Simulation summary

| Crystal | Symmetry | Method | Remark | Result | measured |
|---|---|---|---|---|---|
| AcH2I | P-3m1 | HSE06 | - | calculated smallest valence-to-conduction band separation at the same k-point 4.08 eV; calculated band gap including spin-orbit coupling 3.49 eV; calculated direct band gap with SOC 3.99 eV | - |
| cesium barium strontium oxide (Cs$_{2}$Ba$_{2}$SrO$_{4}$) | P3m1, trigonal | HSE06 | - | calculated smallest valence-to-conduction band separation at the same k-point 2.80 eV; calculated band gap including spin-orbit coupling 2.41 eV | - |
| AlPO4 | Pnma | HSE06 | - | calculated smallest valence-to-conduction band separation at the same k-point 7.70 eV | - |
| tin technetium oxide (SnTc$_{2}$O$_{8}$) | P-3, trigonal | HSE06 | - | calculated smallest valence-to-conduction band separation at the same k-point 2.35 eV | - |
| calcium beryllium nitride (Ca$_{2}$Be$_{13}$N$_{10}$) | C2, monoclinic | r2SCANh | - | calculated smallest valence-to-conduction band separation at the same k-point 4.04 eV; theoretical density 2.99 g cm⁻³; ΔE vs. competing phases 88 meV atom⁻¹ | - |
| lithium chromium fluoride (Li$_{5}$CrF$_{8}$) | Cmmm, orthorhombic | HSE06 | - | calculated smallest valence-to-conduction band separation at the same k-point 6.09 eV | - |
| lanthanum thulium sulfide (LaTmS$_{3}$) | Pnma, orthorhombic | r2SCAN | 4f levels left out | calculated smallest valence-to-conduction band separation at the same k-point 1.17 eV | band gap = 1.6 eV (diffuse reflectance) |
| B4 Ce4 I5 | C2/m, monoclinic | r2SCAN+rVV10 | - | calculated smallest valence-to-conduction band separation at the same k-point 0.13 eV; calculated band gap including spin-orbit coupling 0.14 eV | - |